Calculated properties

Task: estimate the r²SCAN result for BPt₄ (I4₁/amd).
Answer: D(E_F) with spin-orbit interaction 0.49 per eV per atom and SOC-corrected cohesive energy 5.42 eV/atom

Q: What does r²SCAN give for NaMgF3 (Pnma)?
A: The hole effective mass along b is 11 m_e, the effective mass of holes in the a direction is 11 m_e and the effective mass of holes in the c direction is 14 m_e.

Q: What does r2SCAN+rVV10 give for Rb₂Rh₃Se₄ (Fmmm)?
A: The computed minimum vertical gap between the valence and conduction bands is 0.78 eV.

Task: estimate the r²SCAN result for AgIrLa₂Mg₄ (Amm2).
Answer: closest Mg–Ir contact distance 2.77 Å, closest Mg–Ag contact distance 2.89 Å, closest La–Ir contact distance 2.93 Å and closest La–Ag contact distance 3.00 Å

Task: estimate the r2SCAN+U+rVV10 result for K3Cu2Br7 (I4/mmm).
Answer: energy width ΔE of the hyperbolic window 0.38 eV and average imaginary part of the interband relative permittivity (800–2500 nm) 6.0

Q: What does r²SCAN give for IrMoO₆Ru (P-3m1) (ordering with P-3m1 symmetry, 0% of pairs unlike)?
A: The magnetic moment per atom is 0.2 μ_B/atom.

Task: estimate the HSE06 result for ramsdellite TiO2 (Pnma).
Answer: cell volume per atom 11 Å³/atom
Experiment gives it a volume of 11.43 Å³/atom (diffraction).

Task: estimate the LDA result for Ni substituting for Cu in Ta4CuGa (I422) (1 in 4) (remark: doubtful: it includes the strain energy of another functional's geometry).
Answer: energy of substitution -0.7 eV